Simulation summary

Calculations on SrSbTe2 (P4/mmm) with r2SCAN+rVV10 yield a net magnetic moment of 0.00 μB/atom.
With r2SCAN+U, we obtain for VF₂ (vanadium fluoride) (I4₁/amd) a formation energy of -2.88 eV/atom.
With DFT-r2SCAN, we obtain for AgPd₃O₃ (silver palladium oxide) (Pmm2) a formation energy of -0.36 eV/atom.
Calculations on Ga₂AlSb₃ (gallium aluminum antimonide) (I4̄m2) with DFT-PBEsol yield a lowest optical phonon at the zone centre (negative if imaginary) of 49.30 cm⁻¹, a mean lattice thermal conductivity at 300 K of 29.01 W/(m K), a lattice thermal conductivity across the c axis at 300 K of 31.36 W/(m K) and a mean lattice thermal conductivity at 300 K with a single isotope of each element of 29.68 W/(m K).
With r2SCAN+rVV10, we obtain for PtGa₂Te₄ (platinum gallium telluride) (I4/m) a net magnetic moment of 0.00 μB/atom.
With G0W0 from r2SCAN (with r2SCAN's spin-orbit coupling added), we obtain for TlF (thallium fluoride) (P4/nmm) a calculated least direct gap by G0W0 with spin-orbit coupling of 4.57 eV and a calculated excess of the least direct gap over the band gap by G0W0 with spin-orbit coupling of 0.04 eV.
With DFT-r2SCAN, we obtain for KSrSb (potassium strontium antimonide) (F4̄3m) a net magnetic moment of 0.00 μB/atom.
With r2SCAN+rVV10, we obtain for HgBr (mercury bromide) (I4/mmm) a formation energy of -0.49 eV/atom. When HgBr (I4/mmm) is measured, the formation enthalpy is -206.9 kJ/mol for Hg2Br2, or -0.5361 eV/atom (tetragonal).
With DFT-PBEsol, we obtain for BaB₆ (barium boride) (Pm3̄m) a density of 4.385 g/cm³, a mean distance to the nearest neighbour of 1.935 Å, a lattice constant a of 4.246 Å and a mean distance from the Ba site to its 24 nearest neighbours of 3.126 Å. In the lab, BaB6 (Pm-3m) shows a density of 4.35 g/cm³ (cubic) and a = 4.28 Å (CaB6 type, X-ray diffraction).
Calculations on calcite-type SrCO₃ (R3̄c) with SevenNet-l3i5+D3(BJ) (machine-learned potential) yield a volume of 14.5 Å³/atom. When SrCO3 (Pnma) is measured, the volume is 12.95 Å³/atom (diffraction).
Calculations on CsO₃Cl (R3m) with DFT-PBEsol yield a lowest optical phonon at the zone centre (negative if imaginary) of 69.00 cm⁻¹.
With DFT-HSE06, we obtain for AgP8I (P-1) a calculated band gap of 1.41 eV.